NiSr₂BaO₄ in C2/c by optB88-vdW => maximum local spin moment 1.255 μ_B
Mn₂PbF₆ in P3̄1m by PBEsol+U => maximum local spin moment 4.673 μ_B
RuLaSr₂O₆ in P1̄ by DFT-r2SCAN (remark: not the ground state) => maximum local spin moment 1.832 μ_B
MgNiO2 in I41/amd, +2% biaxial strain in the (001) plane by DFT-r2SCAN (remark: not the ground state) => maximum local spin moment 1.687 μ_B, strain-induced change in total energy 8.216 meV per atom, half-trace of the in-plane stress tensor (compression negative) 6.809 GPa
CrMo₂W in F4̄3m by PBEsol+SOC (remark: doubtful) => maximum local spin moment 0.255 μ_B
NbTaMn₂O₈ in P2 by DFT-HSE06 => maximum local spin moment 3.753 μ_B
CrInO₂ in R3̄m, (112̄0) biaxial strain, ε = +0.5% by DFT-HSE06 => maximum local spin moment 2.639 μ_B, strain-induced change in total energy 0.772 meV per atom, half-trace of the in-plane stress tensor (compression negative) 1.912 GPa
CdI2-type VI₂, -3% [11̄00] uniaxial strain by DFT (LDA) => maximum local spin moment 2.663 μ_B, strain-induced change in total energy 5.077 meV per atom, uniaxial stress σ (positive in tension) -1.792 GPa
(101)-oriented Co₂RhSc₃ surface in P4/mmm, thickness t = 5.9 Å by DFT-PBEsol => maximum local spin moment 0.544 μ_B
FeLa₂LiO₆ in R3̄ by BEEF-vdW (remark: not the ground state) => maximum local spin moment 2.371 μ_B
InMn₂SbO₆ in R3, lattice parameters set to Mg₂InSbO₆ values by TASK => maximum local spin moment 4.603 μ_B [experiment: unstrained InMn2SbO6 (alloy, R3): ordered moment 3.2 μB (for Mn, 2 K, neutron powder diffraction)]
NbCoNiAl in F-43m, (110) surface, 4.2 Å film by DFT-HSE06 => maximum local spin moment 1.731 μ_B